DFT results

## Mg3Hg3Se4Te2 (P3m1), at 3 GPa
PBEsol results
volume: 28 Å³/atom

## ordered In0.75Ga0.25P0.75As0.25 (Amm2)
r²SCAN results
volume: 25 Å³/atom

## (102) Al1 Re5 V3 W1 surface (I4/mmm)
LDA results
surface energy: 3.7 J/m2

## Cl6 Li1 Ni1 Rb2 (P-3m1)
r2SCAN+U+rVV10 results
net magnetic moment: 0.1 μB/atom

## Ca2LaTaN4 (Pmn21)
r²SCAN results
electron density of states mass: 1.3 m_e
effective density of conduction states at 300 K: 3.5e+19 per cm³
distance to the next conduction band: 0.29 eV
hole mass: 2.3 m_e
hole density of states mass: 3.7 m_e
effective density of valence states at 300 K: 1.8e+20 per cm³

## Bi2Si3O9 (P63/m), C on O's site, site 12i at 0.08 0.66 0.61
r2SCAN with HSE06 band edges results
unpaired electrons (charge +4): 0.00
unpaired electrons (charge +2): 0.00
unpaired electrons (charge +1): 1
unpaired electrons (charge -1): 1
unpaired electrons (charge -2): 0.00

## A-site-ordered perovskite GdCu3Fe4O12
r2SCAN+U results
energy above hull: 35 meV/atom
density: 6.30 g/cm³

## Hf4Se, (100) film, about 8 Å thick, with Sn for the outermost Hf
PBEsol results
density of states within about 0.2 eV of the Fermi level: 0.999 states/eV per atom

## (10-10) B1 Nd1 Pt2 surface (P6222), terminated by a half-occupied layer of NdB over 2 Pt
r²SCAN results
outer atoms move out from slab middle (Nd): -0.17 Å
outer atoms move out from slab middle (B): -0.20 Å

## rhombohedral LaCuO3
r²SCAN results
remark: With all its spins parallel, the crystal lies 90 meV per spin above this order in r2SCAN, which is far less than in the model. So its spins don't follow the model, and none of these values can be relied on
mean spins with what they induce (Cu): 0.97 μB

## In2 Mg2 Sn1 (C2/c)
r²SCAN results
colour CIELAB (L*): 90
colour CIELAB (a*): 2
colour CIELAB (b*): 4
colour CIELAB (C*): 4

## Ba1 Ir2 Ni3 O12 (P-3)
r²SCAN results
largest atomic moment: 1.28 μB
magnetisation: 0.00 T
lead of parallel spins over the best other order: -96 meV per magnetic atom

## Br1 Er1 Mo1 O4 (P-1)
r²SCAN results
static dielectric constant: 10

## B20 MnSi (P213)
r²SCAN results
bulk modulus: 186 GPa
experiment: bulk modulus 167 GPa (X-ray diffraction in a diamond anvil cell)

## Bi1 O4 Y1 (P2/c), Y_i, equilibrated with the crystal's decomposition phases
r2SCAN with HSE06 band edges results
formation energy with Fermi level in mid gap: 2.16 eV

## CuC3N3H4Br (P-1), p-type carriers
HSE06 + spin-orbit coupling results
remark: The holes are so heavy that they may hop rather than move in bands, which the calculation assumes
highest power factor over relaxation time (300 K): 7.4 ×10¹⁰ W/(m K² s)